{"compound": "face-centered cubic Ag", "system": "-1.5% biaxial strain in the (001) plane", "method": "DFT (PBE)", "electronic DOS in a window of about ±0.2 eV centered on the Fermi energy [states/eV per atom]": 0.272, "mean Fermi velocity ⟨vF⟩ [10⁵ m/s]": 13.99, "Drude plasma energy ħω_p averaged over directions [eV]": 9.044, "bare in-plane plasma frequency ωp,ab [eV]": 9.038, "ωp ∥ c [eV]": 9.056, "direction-averaged ρλ [10⁻¹⁶ Ω m²]": 8.609, "lab value": "unstrained Ag (Fm-3m): plasma energy = 9.01 eV, plasma energy = 9 eV (approximate, Drude plasma energy), plasma energy = 8.81 eV"}
{"compound": "TaSTe", "system": "2D sheet, two layers, turned 180°, S over S", "method": "PW91", "electronic DOS in a window of about ±0.2 eV centered on the Fermi energy [states/eV per atom]": 0.735}
{"compound": "TiCd", "space_group": "P4/nmm", "system": "(100) surface, 10.0 Å film", "method": "PW91", "electronic DOS in a window of about ±0.2 eV centered on the Fermi energy [states/eV per atom]": 0.989}
{"compound": "AuAgLi2", "space_group": "Fm-3m", "method": "DFT-LDA", "electronic DOS in a window of about ±0.2 eV centered on the Fermi energy [states/eV per atom]": 0.268, "mean Fermi velocity ⟨vF⟩ [10⁵ m/s]": 9.992, "Voigt–Reuss–Hill shear modulus [GPa]": 16.75, "Hill-averaged Young's modulus [GPa]": 46.56, "C11 [GPa]": 73.18, "C12 [GPa]": 68.66}
{"compound": "tetragonal LuNiBC", "space_group": "P4/nmm", "method": "DFT (PBEsol)", "electronic DOS in a window of about ±0.2 eV centered on the Fermi energy [states/eV per atom]": 0.196}
{"compound": "tetragonal WVN", "space_group": "P4/nmm", "method": "DFT (PBE)", "electronic DOS in a window of about ±0.2 eV centered on the Fermi energy [states/eV per atom]": 0.433}
{"compound": "L12 TiPd3", "space_group": "Pm-3m", "system": "-1.6% uniaxial strain along [001]", "method": "DFT (r2SCAN)", "remark": "doubtful", "electronic DOS in a window of about ±0.2 eV centered on the Fermi energy [states/eV per atom]": 0.319}
{"compound": "CrSe2", "system": "sheet, two layers, turned 180°, Se over Se", "method": "DFT-LDA", "electronic DOS in a window of about ±0.2 eV centered on the Fermi energy [states/eV per atom]": 0.841, "DOS spin polarization near EF [%]": 85.53, "highest spin magnetic moment among all atomic sites [Bohr magnetons]": 2.288}
{"compound": "AgAl3", "space_group": "Cmmm", "method": "DFT (PBE)", "electronic DOS in a window of about ±0.2 eV centered on the Fermi energy [states/eV per atom]": 0.356, "mean Fermi velocity ⟨vF⟩ [10⁵ m/s]": 10.85}
{"compound": "trigonal Ti2NbAl3", "space_group": "P-3m1", "system": "(10-10) slab, 3.9 Å film", "method": "DFT (PBE)", "electronic DOS in a window of about ±0.2 eV centered on the Fermi energy [states/eV per atom]": 1.047}
{"compound": "fcc Au", "method": "DFT (PBEsol)", "electronic DOS in a window of about ±0.2 eV centered on the Fermi energy [states/eV per atom]": 0.284, "mean Fermi velocity ⟨vF⟩ [10⁵ m/s]": 13.34, "Drude plasma energy ħω_p averaged over directions [eV]": 8.939, "direction-averaged ρλ [10⁻¹⁶ Ω m²]": 8.347, "lab value": "plasma energy = 8.6 eV (Drude model)"}
{"compound": "trigonal NiCoS2", "space_group": "P-3m1", "method": "DFT-LDA", "electronic DOS in a window of about ±0.2 eV centered on the Fermi energy [states/eV per atom]": 0.862, "mean Fermi velocity ⟨vF⟩ [10⁵ m/s]": 3.134}
{"compound": "orthorhombic RuB2", "space_group": "Fddd", "method": "DFT (PBE)", "remark": "doubtful", "electronic DOS in a window of about ±0.2 eV centered on the Fermi energy [states/eV per atom]": 0.093}
{"compound": "VAsBr", "system": "2D sheet", "method": "DFT-LDA", "electronic DOS in a window of about ±0.2 eV centered on the Fermi energy [states/eV per atom]": 0.963, "DOS spin polarization near EF [%]": -16.29, "highest spin magnetic moment among all atomic sites [Bohr magnetons]": 0.459}
{"compound": "9R Li", "space_group": "R-3m", "method": "DFT-LDA", "electronic DOS in a window of about ±0.2 eV centered on the Fermi energy [states/eV per atom]": 0.488, "mean Fermi velocity ⟨vF⟩ [10⁵ m/s]": 7.619, "Drude plasma energy ħω_p averaged over directions [eV]": 6.635, "bare in-plane plasma frequency ωp,ab [eV]": 6.621, "ωp ∥ c [eV]": 6.664, "direction-averaged ρλ [10⁻¹⁶ Ω m²]": 9.234, "lab value": "Li (Im-3m): plasma energy = 6.4 eV (by fitting optical data), plasma energy = 6.4 eV (Drude fit to optical data)"}
{"compound": "GeWS2Te2", "space_group": "P3m1", "method": "rev-vdW-DF2", "electronic DOS in a window of about ±0.2 eV centered on the Fermi energy [states/eV per atom]": 0.591}
{"compound": "tetragonal NaAlSi", "space_group": "P4/nmm", "system": "at 4 GPa", "method": "r²SCAN+rVV10", "electronic DOS in a window of about ±0.2 eV centered on the Fermi energy [states/eV per atom]": 0.091}
{"compound": "AuGa2", "space_group": "Fm-3m", "system": "-1.5% biaxial strain in the (001) plane", "method": "DFT (r2SCAN)", "electronic DOS in a window of about ±0.2 eV centered on the Fermi energy [states/eV per atom]": 0.289, "mean Fermi velocity ⟨vF⟩ [10⁵ m/s]": 11.48, "average in-plane normal stress (+ tensile, − compressive) [GPa]": -1.184}
{"compound": "alpha-Hf", "system": "+4.5% shear strain between [0001] and [11-20]", "method": "DFT (r2SCAN)", "electronic DOS in a window of about ±0.2 eV centered on the Fermi energy [states/eV per atom]": 0.698, "mean Fermi velocity ⟨vF⟩ [10⁵ m/s]": 4.196, "Drude plasma energy ħω_p averaged over directions [eV]": 4.236, "direction-averaged ρλ [10⁻¹⁶ Ω m²]": 13.93, "E_strain [meV atom⁻¹]": 8.431, "shear stress τ [GPa]": 2.701}
{"compound": "hexagonal ordered TaAs0.5P0.5", "space_group": "P-6m2", "method": "WC", "electronic DOS in a window of about ±0.2 eV centered on the Fermi energy [states/eV per atom]": 0.145}
{"compound": "tetragonal Zr2HfC3", "space_group": "I4/mmm", "method": "DFT (r2SCAN)", "electronic DOS in a window of about ±0.2 eV centered on the Fermi energy [states/eV per atom]": 0.122}
{"compound": "trigonal MoW2", "space_group": "P-3m1", "system": "on the lattice of TiW2", "method": "DFT (PBEsol)", "electronic DOS in a window of about ±0.2 eV centered on the Fermi energy [states/eV per atom]": 0.503, "mean Fermi velocity ⟨vF⟩ [10⁵ m/s]": 7.795, "Drude plasma energy ħω_p averaged over directions [eV]": 7.927, "bare in-plane plasma frequency ωp,ab [eV]": 7.902, "ωp ∥ c [eV]": 7.978, "direction-averaged ρλ [10⁻¹⁶ Ω m²]": 7.378}
{"compound": "1T-LiTiS2", "system": "+1.6% biaxial strain in the (11-20) plane", "method": "DFT (PBE)", "electronic DOS in a window of about ±0.2 eV centered on the Fermi energy [states/eV per atom]": 0.547, "mean Fermi velocity ⟨vF⟩ [10⁵ m/s]": 3.475, "Drude plasma energy ħω_p averaged over directions [eV]": 3.599, "direction-averaged ρλ [10⁻¹⁶ Ω m²]": 15.18, "E_strain [meV atom⁻¹]": 3.812, "average in-plane normal stress (+ tensile, − compressive) [GPa]": 2.184}
{"compound": "AlB2-type TaB2", "space_group": "P6/mmm", "system": "at 6 GPa", "method": "DFT (r2SCAN)", "electronic DOS in a window of about ±0.2 eV centered on the Fermi energy [states/eV per atom]": 0.313, "mean Fermi velocity ⟨vF⟩ [10⁵ m/s]": 9.178}
{"compound": "OsO2", "space_group": "P42/mnm", "method": "DFT (PBE)", "electronic DOS in a window of about ±0.2 eV centered on the Fermi energy [states/eV per atom]": 0.496}
{"compound": "CsCl-type MgPd", "space_group": "Pm-3m", "method": "optB88-vdW", "electronic DOS in a window of about ±0.2 eV centered on the Fermi energy [states/eV per atom]": 0.424}
{"compound": "tetragonal Hf2TiNbN4", "space_group": "I-4m2", "method": "DFT (r2SCAN)", "electronic DOS in a window of about ±0.2 eV centered on the Fermi energy [states/eV per atom]": 0.414}
{"compound": "A15 V3Pt", "space_group": "Pm-3n", "method": "DFT (PBEsol)", "electronic DOS in a window of about ±0.2 eV centered on the Fermi energy [states/eV per atom]": 1.421, "Voigt–Reuss–Hill shear modulus [GPa]": 106.6, "Hill-averaged Young's modulus [GPa]": 278.7, "C11 [GPa]": 432.8, "C12 [GPa]": 145.5, "C44 [GPa]": 87.12}
{"compound": "LaAuGe", "space_group": "P63mc", "method": "DFT (r2SCAN)", "remark": "doubtful", "electronic DOS in a window of about ±0.2 eV centered on the Fermi energy [states/eV per atom]": 0.204}
{"compound": "alpha-Sn", "system": "-1% biaxial strain in the (001) plane", "method": "DFT (r2SCAN)", "electronic DOS in a window of about ±0.2 eV centered on the Fermi energy [states/eV per atom]": 0.028, "E_strain [meV atom⁻¹]": 1.556, "average in-plane normal stress (+ tensile, − compressive) [GPa]": -0.464}
{"compound": "hexagonal HfTaNb2C4", "space_group": "P-6m2", "method": "DFT (PBEsol)", "electronic DOS in a window of about ±0.2 eV centered on the Fermi energy [states/eV per atom]": 0.314}
{"compound": "D022-TiGa3", "space_group": "I4/mmm", "system": "+0.5% biaxial strain in the (001) plane", "method": "DFT (r2SCAN)", "electronic DOS in a window of about ±0.2 eV centered on the Fermi energy [states/eV per atom]": 0.343, "mean Fermi velocity ⟨vF⟩ [10⁵ m/s]": 5.866, "E_strain [meV atom⁻¹]": 0.689, "average in-plane normal stress (+ tensile, − compressive) [GPa]": 1.359}